Simulation summary

hybrid DFT (HSE06) run on CsHf6O11N (space group C2/c) finished: calculated band gap = 5.8 eV
r2SCAN+rVV10 run on defect chalcopyrite CdGa2Se4 (space group I-4) finished: band centre from the valence band top (filled shells, Se 4p) = -2.11 eV
PET-MAD-S 1.6 (machine-learned potential) run on TaSc2Ru3 (space group P4/mmm) finished: bulk modulus = 149 GPa
r2SCAN shifted to the HSE06 gap run on 21R-carborundum finished: refractive index at long wavelengths = 2.50, electronic permittivity = 6.24, refractive index at 589 nm = 2.57, birefringence at long wavelengths = 0.030, birefringence at 589 nm = 0.037, Abbe number = 31 [expt.: SiC (21-layer polytype, R3m): size of the birefringence 0.0382 (doped, at 584 nm, interference fringes in a prism); SiC (phase not stated): refractive index 2.654, electronic permittivity 6.7 (approximate)]
r2SCAN+U run on MnHf(SO4)3 (space group R3c) finished: rms displacement at 298 K (O, c) = 0.147 Å, rms displacement at 298 K (O, perpendicular to c) = 0.154 Å
DFT (r2SCAN) run on GeSc2S2Te2 (space group Imm2) finished: longest distance from Sc to its first shell of neighbours = 2.975 Å
DFT (PBEsol) run on Li2MnBr2Cl2 (space group Pmm2), 2/2 superlattice finished: mean distance from Cl to its 4 nearest neighbours = 2.565 Å
DFT (r2SCAN) run on BaMoO4 (space group Cmcm) finished: calculated band gap = 4.4 eV [expt.: BaMoO4 (scheelite, I41/a): optical gap 4.3 eV (powder, solid-state synthesis at 900 C, crystallite size 154 nm, UV-Vis absorption)]
DFT (r2SCAN) run on Sc6Co2Al (space group Immm) finished: nearest neighbours (Co–Co) = 2.20 Å, nearest neighbours (Sc–Co) = 2.49 Å, nearest neighbours (Sc–Al) = 2.84 Å
DFT (r2SCAN) run on CrAmS3 (space group Pnma) finished: states at Fermi level with spin-orbit coupling = 0.87 per eV per atom
r2SCAN+rVV10 run on NaAgBiCl6 (space group C2/c) finished: sizes of spin moments (with spin-orbit coupling, Ag) = 0.39 μB
HSE06+SOC run on Cd5(BO3)3F (space group Cm), holes (remark: The holes are so heavy that they may hop rather than move in bands, which the calculation assumes) finished: Seebeck coefficient at 900 K (doping 1e+18 per cm³) = 852 μV/K, Seebeck coefficient at 900 K (doping 1e+19 per cm³) = 654 μV/K, Seebeck coefficient at 900 K (doping 1e+20 per cm³) = 455 μV/K, Seebeck coefficient at 900 K (doping 1e+21 per cm³) = 257 μV/K
DFT (r2SCAN) run on Cu3Au-type MnZn3 (remark: without LO-TO splitting) finished: highest zone-center phonon = 237 cm-1
DFT (r2SCAN) run on Y5Sn3P (space group P6_3/mcm) finished: colour CIELAB (L*) = 75, colour CIELAB (a*) = 0.00, colour CIELAB (b*) = 3, colour CIELAB (C*) = 3
DFT (r2SCAN) run on CsCu2F5 (space group P2_1/c) finished: electron density of states mass = 12 m_e, effective density of conduction states at 300 K = 1e+21 per cm³, distance to the next conduction band of its spin = 0.04 eV, hole density of states mass = 19 m_e, effective density of valence states at 300 K = 2.1e+21 per cm³, distance to the next valence band of its spin = 0.41 eV
DFT (r2SCAN) run on Zr2TiNbN (space group P4/mmm) finished: electrons per atom (filled shells, Zr 4d) = 2.9, band centre from the Fermi level (filled shells, Zr 4d) = -1.82 eV, electrons per atom (filled shells, Ti 3d) = 2.6, band centre from the Fermi level (filled shells, Ti 3d) = -1.92 eV, electrons per atom (filled shells, Nb 4d) = 4.3, band centre from the Fermi level (filled shells, Nb 4d) = -1.25 eV
HSE06+SOC run on NaZn(SO4)F (space group C2/c), electrons finished: Seebeck coefficient at 900 K (doping 1e+18 per cm³) = -548 μV/K, Seebeck coefficient at 900 K (doping 1e+19 per cm³) = -352 μV/K, Seebeck coefficient at 900 K (doping 1e+20 per cm³) = -167 μV/K
r2SCAN+rVV10 run on Na3Sc3CrTe8 (space group R-3m) finished: states at the Fermi level per eV per atom of its element (Sc 3d) = 0.077, states at the Fermi level per eV per atom of its element (Cr 3d) = 0.10, states at the Fermi level per eV per atom of its element (Te 5s) = 0.002, states at the Fermi level per eV per atom of its element (Te 5p) = 0.26
DFT (r2SCAN) run on K4RhIr3S8 (space group R-3m) finished: electrons per atom (filled shells, S 3p) = 4.7, band centre from the valence band top (filled shells, S 3p) = -3.70 eV
r2SCAN+rVV10 run on fcc Au(100) on orthorhombic KO(111), coincidence cell 3 (remark: this method failed a lab check: work of separation) finished: work of separation = 0.577 J/m²
DFT (r2SCAN) run on Ca2Pd3Pt (space group R-3m) finished: calculated band gap with spin-orbit coupling = 0.00 eV
r2SCAN+rVV10 run on PdBr (space group R-3m) finished: barrier to sliding = 1.90 meV/Å²
OFR2 run on FeNi2HgN (space group P4/mmm) finished: magnetic moment = 0.5 μB/atom
r2SCAN with HSE06 band edges run on PtIn6Ge2O9 (space group Fm-3m), antisite In on the Pt sublattice finished: emission width at 300 K (hole capture at charge -1) = 0.36 eV